| compound | space group | case | method | computed bandgap energy [eV] | observed |
|---|---|---|---|---|---|
| TiCu$_{2}$K$_{2}$S$_{4}$ | P4$_{2}$/mcm | - | HSEsol | 2.54 | band gap 2.04 eV (optical absorption) |
| hcp Ag | - | (0001) facet, 12.0 Å thick layer | PBE | 0.00 | bulk Ag (phase not stated): band gap 0 eV (a metal, no gap) |